Computed values

According to r2SCAN, CsRhF5 in Imma has a principal component of the electric field gradient at the cesium site of 3.02 ×10²¹ V/m², an EFG asymmetry parameter η at the Cs site of 0.44, a magnitude of the Cs quadrupole coupling constant of 0.250 MHz, a max. NQR freq. (Cs) of 0.053 MHz, a principal component of the electric field gradient at the rhodium site of -9.29 ×10²¹ V/m² and an EFG asymmetry parameter η at the Rh site of 0.14. At the r2SCAN+rVV10 level, SrGeSe₂ in C2/c shows a principal component of the electric field gradient at the strontium site of 1.74 ×10²¹ V/m², an EFG asymmetry parameter η at the Sr site of 0.30, a magnitude of the Sr quadrupole coupling constant of 12.9 MHz, a max. NQR freq. (Sr) of 2.13 MHz, a principal component of the electric field gradient at the germanium site of 10.7 ×10²¹ V/m² and an EFG asymmetry parameter η at the Ge site of 0.42. At the r2SCAN+rVV10 level, Ag₂SiTeS₄ in P1 shows a principal component of the electric field gradient at the silicon site of 1.32 ×10²¹ V/m², an EFG asymmetry parameter η at the Si site of 0.93, a principal component of the electric field gradient at the tellurium site of -108 ×10²¹ V/m² and an EFG asymmetry parameter η at the Te site of 0.10. At the r2SCAN level, AgGaO(SO4) in C2/c shows a principal component of the electric field gradient at the sulfur site of 1.15 ×10²¹ V/m², an EFG asymmetry parameter η at the S site of 0.14, a magnitude of the S quadrupole coupling constant of 1.93 MHz and a max. NQR freq. (S) of 0.966 MHz. According to r2SCAN, SbAsO₄ in P2₁/c has a principal component of the electric field gradient at the antimony site of -26.1 ×10²¹ V/m², an EFG asymmetry parameter η at the Sb site of 0.34, a magnitude of the Sb quadrupole coupling constant of 342 MHz, a max. NQR freq. (Sb) of 100 MHz, a principal component of the electric field gradient at the arsenic site of -10.6 ×10²¹ V/m² and an EFG asymmetry parameter η at the As site of 0.26. At the r2SCAN+rVV10 level, Ba2PtAgN in P4/mmm shows a principal component of the electric field gradient at the barium site of -20.8 ×10²¹ V/m², an EFG asymmetry parameter η at the Ba site of 0.17, a magnitude of the Ba quadrupole coupling constant of 119 MHz, a max. NQR freq. (Ba) of 59.7 MHz, a principal component of the electric field gradient at the silver site of -4.73 ×10²¹ V/m² and an EFG asymmetry parameter η at the Ag site of 0.00. In experiments on Sb (R-3m), the quadrupole coupling is 71.613 MHz (for Sb, for ¹²¹Sb, at 298 K, by nuclear quadrupole resonance, on a polycrystal) and the NQR frequency is 21.51 MHz (for Sb, for ¹²¹Sb, at room temperature, by pulsed nuclear quadrupole resonance, on a powder). At the r2SCAN+rVV10 level, rhombohedral Sb in R-3m shows a principal component of the electric field gradient at the antimony site of -5.95 ×10²¹ V/m², an EFG asymmetry parameter η at the Sb site of 0.00, a magnitude of the Sb quadrupole coupling constant of 78.1 MHz and a max. NQR freq. (Sb) of 23.4 MHz. According to r2SCAN, Rh₂In₂Ga in Immm has a principal component of the electric field gradient at the gallium site of 17.7 ×10²¹ V/m², an EFG asymmetry parameter η at the Ga site of 0.56, a magnitude of the Ga quadrupole coupling constant of 73.0 MHz and a max. NQR freq. (Ga) of 38.4 MHz. According to r2SCAN, LaPt4Zn in F-43m has a principal component of the electric field gradient at the lanthanum site of 0.00 ×10²¹ V/m² and a principal component of the electric field gradient at the zinc site of 0.00 ×10²¹ V/m². At the r2SCAN+rVV10 level, Sr2LaGaO in P4/mmm shows a principal component of the electric field gradient at the strontium site of -5.91 ×10²¹ V/m², an EFG asymmetry parameter η at the Sr site of 0.29, a magnitude of the Sr quadrupole coupling constant of 43.6 MHz, a max. NQR freq. (Sr) of 7.22 MHz, a principal component of the electric field gradient at the lanthanum site of -8.56 ×10²¹ V/m² and an EFG asymmetry parameter η at the La site of 0.00. According to r2SCAN+rVV10, C₄H₈AgFN₈ in P1̄ has a principal component of the electric field gradient at the silver site of -20.8 ×10²¹ V/m², an EFG asymmetry parameter η at the Ag site of 0.17, a principal component of the electric field gradient at the fluorine site of -1.49 ×10²¹ V/m² and an EFG asymmetry parameter η at the F site of 0.85. According to r2SCAN+rVV10, RbLi₂InCl₆ in R3̄ has a principal component of the electric field gradient at the chlorine site of 9.72 ×10²¹ V/m², an EFG asymmetry parameter η at the Cl site of 0.06, a magnitude of the Cl quadrupole coupling constant of 19.2 MHz and a max. NQR freq. (Cl) of 9.61 MHz. According to r2SCAN, Mg₂Ag₈Ga in C2/m has a principal component of the electric field gradient at the magnesium site of 0.19 ×10²¹ V/m², an EFG asymmetry parameter η at the Mg site of 0.10, a magnitude of the Mg quadrupole coupling constant of 0.911 MHz, a max. NQR freq. (Mg) of 0.273 MHz, a principal component of the electric field gradient at the gallium site of 0.95 ×10²¹ V/m² and an EFG asymmetry parameter η at the Ga site of 0.62. According to r2SCAN, BaSr2Zn2 in C2/m has a principal component of the electric field gradient at the zinc site of -2.84 ×10²¹ V/m², an EFG asymmetry parameter η at the Zn site of 0.58, a magnitude of the Zn quadrupole coupling constant of 8.39 MHz and a max. NQR freq. (Zn) of 2.38 MHz. According to r2SCAN, Sr2RhIrIn4 in Amm2 has a principal component of the electric field gradient at the rhodium site of 6.03 ×10²¹ V/m² and an EFG asymmetry parameter η at the Rh site of 0.28. According to r2SCAN, InNpO₄(OH)₂ in P1̄ has a principal component of the electric field gradient at the indium site of -14.4 ×10²¹ V/m², an EFG asymmetry parameter η at the In site of 0.37, a magnitude of the In quadrupole coupling constant of 268 MHz, a max. NQR freq. (In) of 44.2 MHz, a principal component of the electric field gradient at the neptunium site of -61.0 ×10²¹ V/m² and an EFG asymmetry parameter η at the Np site of 0.37.